Calculated properties

Formula	Symmetry	Case	expt.	Functional	Remark	Highest phonon wavenumber at q = 0 (without LO–TO splitting) [1/cm]
Ti2TaMoNb2C6	C2	-1.5% biaxial strain in the (001) plane	-	PET-MAD-S 1.6 (machine-learned potential)	without LO-TO splitting	692
Mg2ScWO6	P1, triclinic	-	-	r2SCAN+U	without LO-TO splitting	792
WHf3S8	P-6m2, hexagonal	-	-	rVV10	without LO-TO splitting	388
K2NiF4-type Ba2ZrS4	-	-	-	r2SCAN+rVV10	without LO-TO splitting	367
MoSi2-type Au2Al	I4/mmm	+1.6% uniaxial strain along [110], other dimensions held	-	HSE06 hybrid DFT	without LO-TO splitting	195
HfZr2S4Se2	P-3m1, trigonal	-	-	BEEF-vdW	without LO-TO splitting	318
BaSiF6	R-3m	+3% uniaxial strain along [0001]	-	HSE06 hybrid DFT	without LO-TO splitting	715
9R-barium ruthenate	R-3m, rhombohedral	-	highest zone-centre phonon 625 cm⁻¹ (9-layer polytype, single crystal, 300 K, Raman scattering)	DFT (PBEsol)	without LO-TO splitting	671
skutterudite iridium triarsenide	-	-	-	r2SCAN meta-GGA	without LO-TO splitting	289
CoNiAl2	P4/mmm	-	-	SevenNet-0 (machine-learned potential)	without LO-TO splitting	312
LuBi3Mo4N12	C2	-	-	PET-OMAD-S (machine-learned potential)	without LO-TO splitting	974
Pd2In3	P-3m1	-	-	r2SCAN meta-GGA	without LO-TO splitting	180